{"formula": "NaBaLaH6", "sg": "P3", "xc": "r²SCAN shifted to the HSE06 gap", "long-wavelength refractive index": 1.95, "clamped-ion dielectric permittivity ε(∞)": 3.81, "refractive index at 589 nm": 2.03, "Δn (long-wavelength limit)": 0.022, "birefringence value (Δn) at λ = 589 nm": 0.019, "V_d": 18}
{"formula": "Ca6ZrSe8", "sg": "Fm-3m, #225", "xc": "HSE06", "min. optical phonon freq. at Γ (imag. as negative) [1/cm]": 76.53}
{"formula": "SrBi2Se4", "sg": "Cmcm", "xc": "r²SCAN+rVV10", "stiffness matrix element C11 [GPa]": 97.9, "stiffness matrix element C12 [GPa]": 39.8, "stiffness matrix element C13 [GPa]": 32.0, "stiffness matrix element C22 [GPa]": 76.3, "stiffness matrix element C23 [GPa]": 44.1, "stiffness matrix element C33 [GPa]": 80.5}
{"formula": "CaYPd4Al2", "sg": "P-6m2, #187", "case": "neutral aluminum monovacancy (V(Al)), Al-rich", "xc": "r2SCAN", "E_f (unrelaxed) [eV]": 2.38, "change in total magnetic moment [Bohr magnetons]": 0.0}
{"formula": "MoTeSe", "sg": "P31c, #159", "xc": "rev-vdW-DF2", "energy barrier for interlayer sliding [meV Å⁻²]": 0.37, "interlayer sliding barrier (at the harder gap if there are two) [meV Å⁻²]": 0.37}
{"formula": "Cu3TaTeSe2S", "sg": "Cm", "case": "electrons", "xc": "HSE06 + SOC", "maximum PF/τ at 300 K [×10¹⁰ W/(m K² s)]": 16, "maximum PF/τ at 600 K [×10¹⁰ W/(m K² s)]": 30, "maximum PF/τ at 900 K [×10¹⁰ W/(m K² s)]": 35}
{"formula": "Pd3InSb2", "sg": "Cmcm, #63", "xc": "r2SCAN", "spectral width of the hyperbolic regime [eV]": 0.00, "average interband ε₂ between 800 and 2500 nm": 43}
{"formula": "Ba2Pd5Sb", "sg": "I4mm, #107", "xc": "r2SCAN", "heat of formation [eV per atom]": -0.63}
{"formula": "Al5As2Sb3", "sg": "R-3m", "case": "-1% biaxial strain in the (11-20) plane", "xc": "PET-OMAD-S (machine-learned potential)", "min. optical phonon freq. at Γ (imag. as negative) [1/cm]": 50.68}
{"formula": "PaNpO4", "sg": "R-3m, #166", "xc": "r2SCAN", "effective mass of electrons in the (001) plane [m_0]": 2.6, "electron m* (∥ c) [m_0]": 7.2}
{"formula": "ε-Ag2V4O11", "sg": "C2/m", "case": "interstitial H", "xc": "HSE06", "E(0/+1) - E_VBM [eV]": 1.87, "E_CBM - E(0/+1) [eV]": 0.03}
{"formula": "K2NiF4-type Ba2ZrO4", "case": "-4.5% biaxial strain in the (001) plane", "xc": "PBEsol", "min. optical phonon freq. at Γ (imag. as negative) [1/cm]": 93.69, "ε_∞ (isotropic average)": 4.612, "directionally averaged long-wavelength refractive index": 2.147, "optical birefringence (extraordinary minus ordinary)": -0.010}
{"formula": "Ta4Ru5Zn", "sg": "P4/mmm, #123", "xc": "r2SCAN", "unscreened Drude plasma energy [eV]": 3.82, "minimum unscreened plasma energy over polarizations [eV]": 1.03, "lowest plasmon excitation energy [eV]": 16.28, "solar energy absorption of an opaque layer [%]": 45, "daylight transmittance of a 10 nm film [%]": 17, "spectral width of the hyperbolic regime [eV]": 0.25}
{"formula": "Ag2BeGeSe4", "sg": "I-4, #82", "case": "hydrogen interstitial (H(i))", "xc": "r²SCAN with HSE06 band edges", "0–0 transition energy for hole capture starting from charge state -1 [eV]": 0.89, "reorganisation energy λ for hole capture by a centre of charge -1 [eV]": 0.44, "luminescence band maximum for radiative capture of a hole by the defect with charge -1 [eV]": 0.46, "emission linewidth at 300 K for hole capture by the -1 charge state [eV]": 0.36}
{"formula": "ZnCN2", "sg": "I-42d, #122", "xc": "r2SCAN", "heat of formation [eV per atom]": -0.15}
{"formula": "GaAl2BN4", "sg": "Imm2", "xc": "mTASK", "hole effective mass m_h* harmonically averaged over directions [m_0]": 1.215}
{"formula": "Hg3Tl", "sg": "Cmcm, #63", "xc": "r2SCAN", "average volume per atom [Å³ per atom]": 28.0, "measured": "Hg3Tl (Pm-3m): volume 24.72 Å³/atom (diffraction)"}
{"formula": "largely disordered Ni3Nb gate on a-HfO2, interfacial oxygen 7 nm⁻²", "xc": "r²SCAN with HSE06 band edges", "remark": "a learned potential made the glass; doubtful", "p-type Schottky barrier height [eV]": 3.396}
{"formula": "LaSc2In2", "sg": "P4/mbm", "xc": "r2SCAN", "spectral reflectance R(λ) at 450 nm [%]": 50, "spectral reflectance R(λ) at 550 nm [%]": 50, "spectral reflectance R(λ) at 633 nm [%]": 55, "spectral reflectance R(λ) at 650 nm [%]": 55}
{"formula": "Ti8W3N12", "sg": "C2/m, #12", "xc": "r2SCAN", "heat of formation [eV per atom]": -1.48}
{"formula": "Ba4PdP2", "sg": "I-42d, #122", "xc": "r2SCAN", "powder d_eff [pm/V]": 23.1, "maximum second-order NLO coefficient d for co-polarized fundamental and SH waves [pm/V]": 31.5, "Miller coefficient [pm/V]": 0.022}
{"formula": "BaPdTeO6", "sg": "P312, #149", "xc": "r2SCAN", "band-gap shift per unit pressure [meV/GPa]": 24.4, "computed volumetric deformation potential of the energy gap [eV]": -2.33, "computed volume deformation potential of the minimum direct band gap [eV]": -2.34, "K [GPa]": 95.7}
{"formula": "C8H12N2O2", "sg": "P21/c", "xc": "r²SCAN+rVV10", "stiffness matrix element C11 [GPa]": 19.3, "stiffness matrix element C12 [GPa]": 7.9, "stiffness matrix element C13 [GPa]": 8.1, "stiffness matrix element C22 [GPa]": 22.2, "stiffness matrix element C23 [GPa]": 19.1, "stiffness matrix element C33 [GPa]": 24.8}
{"formula": "4H-SiC channel with an a-Sc0.6Ge0.4O1.24N0.31 dielectric", "xc": "r²SCAN with hybrid band edges", "remark": "a learned potential made the glass; this method failed a lab check: barrier for electrons", "electron barrier from 4H-SiC into Sc0.6Ge0.4O1.24N0.31 [eV]": 0.16}
{"formula": "cubic CeO2(111)/hexagonal WSe2(0001) interface", "xc": "r²SCAN+rVV10", "work of separation (WoS) [J/m2]": 0.362, "shortest film–substrate distance [angstrom]": 3.05, "interfacial dipole energy [eV]": 0.0489}
{"formula": "MoO(PO4)", "sg": "P4/n, #85", "case": "at 600 K", "xc": "r²SCAN+U+rVV10", "median group velocity of heat-carrying phonons along the direction of lowest thermal conductivity [km/s]": 2.1, "median phonon scattering time for heat-carrying modes in the direction of poorest heat conduction [ps]": 4.1}
{"formula": "MnPdCu6", "sg": "P-6m2, #187", "xc": "r2SCAN", "absorptive part of the interband relative permittivity at 3 eV": 10, "absorptive part of the interband relative permittivity at 5 eV": 5.2}
{"formula": "Ba2AuP", "sg": "R-3m", "xc": "PBEsol", "remark": "doubtful", "ε_∞ (isotropic average)": 12.07, "mean phonon thermal conductivity κ_ph at a temperature of 300 K [W m⁻¹ K⁻¹]": 1.187, "lattice thermal conductivity perpendicular to the c axis at 300 K [W m⁻¹ K⁻¹]": 1.264, "lattice thermal conductivity parallel to c (300 K) [W m⁻¹ K⁻¹]": 1.031, "average lattice thermal conductivity of the isotopically pure crystal at 300 K [W m⁻¹ K⁻¹]": 1.188, "directionally averaged long-wavelength refractive index": 3.475}
{"formula": "LaAgCdP2", "sg": "P3m1, #156", "case": "silver-site magnesium (Mg(Ag)), 1 in 9", "xc": "HSE06", "computed widest gap in the density of states around E_F [eV]": 1.083, "computed ε(lowest unoccupied) − ε(highest occupied) [eV]": 0.000}
{"formula": "YCuZn2", "sg": "Cmcm", "xc": "r2SCAN", "shear modulus G [GPa]": 33.5, "elastic modulus (E) [GPa]": 89.2, "Poisson's coefficient ν": 0.33, "crystal density [g/cm^3]": 6.82, "K [GPa]": 87.7, "A^U": 1.1}
{"formula": "SrCuAsF", "sg": "P4/nmm, #129", "xc": "r2SCAN", "remark": "metallic, and in good metals electrons carry most of the heat", "bulk/shear modulus ratio": 1.96, "longitudinal speed of sound [km/s]": 4.50, "transverse wave speed c_T [km/s]": 2.48, "mean acoustic wave velocity [km/s]": 2.76, "Debye temperature (Θ_D) [K]": 313, "κ_ph,min [W m⁻¹ K⁻¹]": 0.76}
{"formula": "Li3CrU2S6", "sg": "P-1, #2", "xc": "r2SCAN", "net magnetization [μB/atom]": 0.75}